Simulation summary

tetragonal AlAuMg2Te4 in #121, on the lattice of Mg2AgAlTe4 / DD-r2SCANH / calculated electronic band gap: 2.2 eV
monoclinic Li4MgN6Zr3 in #8 / r2SCAN / B0: 148 GPa
orthorhombic BaIrZn3 in #74 / r2SCAN / ρλ along the worst axis: 31.8 ×10⁻¹⁶ Ω m²
LiBaVCl6 in P312 / r2SCAN+U+rVV10 / formation energy from the elements: -2.1 eV atom⁻¹
TiAlN2(001) [rock salt (100)]/hexagonal CdS(10-10) interface / r2SCAN+rVV10 with HSE06 band edges (remark: this method failed a lab check: a barrier's change between two metals on one substrate) / Schottky barrier Φn: 0.11 eV / Schottky barrier Φp: 2.08 eV
orthorhombic CuGeO3 / r2SCAN+U+rVV10 / calculated smallest direct band-gap energy Eg,dir: 2.66 eV / calculated fundamental gap including spin–orbit effects: 2.43 eV [lab value: optical gap = 3.5 eV (roughly, at an unstated temperature, from the absorption edge); CuGeO3 (dehydrated dioptase type, R-3): band gap = 3.47 eV (powder, 300 K, UV-VIS reflectance)]
orthorhombic BeRbSe3V in #63 / r2SCAN / electron effective mass for density of states calculations: 2.8 m0 / NC (300 K): 1.2e+20 per cm³ / gap to the next-higher conduction band in the same spin channel: 0.00 eV / hole effective mass: 0.97 m0 / valence-band density-of-states effective mass: 2.6 m0 / effective density of states in the valence band at 300 K: 1.1e+20 per cm³
monoclinic Cu2SiS3 in Cc / HSE06 / calculated smallest direct band-gap energy Eg,dir: 2.46 eV / calculated fundamental gap including spin–orbit effects: 2.45 eV [lab value: band gap = 2.56 eV (powder)]
tetragonal In2O3 in #137 / r2SCAN / cell volume per atom: 14 Å³/atom [lab value: In2O3 (R-3c): volume = 12.61 Å³/atom (diffraction)]
YHg2Al2 in I4/mmm, on the lattice of YAu2Al2 / r2SCAN / avg. NN distance rNN: 2.711 Å / average Hg-site bond length (5 nearest neighbors): 2.599 Å
rhombohedral CrTa7 in #166 / r2SCAN / largest sphere-integrated spin magnetic moment: 2.65 μB
Y6Co2Sn in Immm / r2SCAN / cell volume per atom: 26 Å³/atom